wurtzite MgTe (space group P6_3mc) / HSE06 / calculated minimum direct band gap 3.32 eV / calculated band-gap energy (incl. SOC) 3.03 eV [measured: band gap 3.49 eV (β, wurtzite, direct)]
orthorhombic antiperovskite Ba3GeO / GW (G0W0 from r2SCAN) / calculated minimum direct band gap 0.71 eV / QP renormalization factor Z_VBM 0.72 / quasiparticle weight at the conduction band minimum 0.73 / calculated band-gap energy (incl. SOC) 0.69 eV / calculated minimum direct band gap with spin-orbit coupling 0.69 eV [measured: optical gap 0.58 eV (at an unstated temperature, by diffuse reflectance, on a polycrystal), band gap 0.58 eV (orthorhombic inverse perovskite, ceramic, 300 K, diffuse reflectance)]
Sr3InRhO6 (space group R-3c) / r2SCAN / calculated minimum direct band gap 2.28 eV
O3RhSc (space group P2_1/c) / HSE06 / calculated minimum direct band gap 2.97 eV / calculated band-gap energy (incl. SOC) 2.96 eV
γ-O3W / GW (G0W0 from r2SCAN) / calculated minimum direct band gap 3.12 eV / QP renormalization factor Z_VBM 0.73 / quasiparticle weight at the conduction band minimum 0.79 / calculated band-gap energy (incl. SOC) 3.05 eV / calculated minimum direct band gap with spin-orbit coupling 3.05 eV [measured: smallest direct gap 3.5 eV (direct optical gap, photoelectrochemical), band gap 2.7 eV (n-type)]
Cs2SnI4Br2 (space group C2/m) / HSE06 / calculated minimum direct band gap 1.02 eV / calculated band-gap energy (incl. SOC) 0.96 eV / calculated minimum direct band gap with spin-orbit coupling 0.96 eV [measured: Cs2SnI4Br2 (alloy, Fm-3m): optical gap 1.4 eV (film, UV-vis-NIR absorption edge)]
Ba2IrO12Rh3 (space group R3m) / HSE06 / calculated minimum direct band gap 0.53 eV
Tl2UF6 (space group Immm) / HSE06 / calculated minimum direct band gap 3.42 eV
Er2Na3NdSe6 (space group C2/m) / HSE06 (remark: 4f levels left out) / calculated minimum direct band gap 3.10 eV
PbS3 (space group P2_1/m) / GW (G0W0 from r2SCAN) / calculated minimum direct band gap 0.92 eV / QP renormalization factor Z_VBM 0.72 / quasiparticle weight at the conduction band minimum 0.71
Se5Te (space group P1) / HSE06 / calculated minimum direct band gap 1.81 eV / calculated band-gap energy (incl. SOC) 1.57 eV
RuSeTe (space group Fdd2) / HSE06 / calculated minimum direct band gap 1.16 eV / calculated band-gap energy (incl. SOC) 0.96 eV / calculated minimum direct band gap with spin-orbit coupling 1.09 eV
As2O7Rb2Sr (space group C2/c) / HSE06 / calculated minimum direct band gap 5.58 eV / calculated band-gap energy (incl. SOC) 5.58 eV
C18H16F4N2 (space group P-1) / HSE06 / calculated minimum direct band gap 4.18 eV / calculated band-gap energy (incl. SOC) 4.18 eV
Pb4RaS5 (space group Immm) / HSE06 / calculated minimum direct band gap 1.67 eV / calculated band-gap energy (incl. SOC) 0.99 eV / calculated minimum direct band gap with spin-orbit coupling 1.03 eV
cubic perovskite CsCaCl3 (space group Pm-3m) / r2SCANh / calculated minimum direct band gap 7.09 eV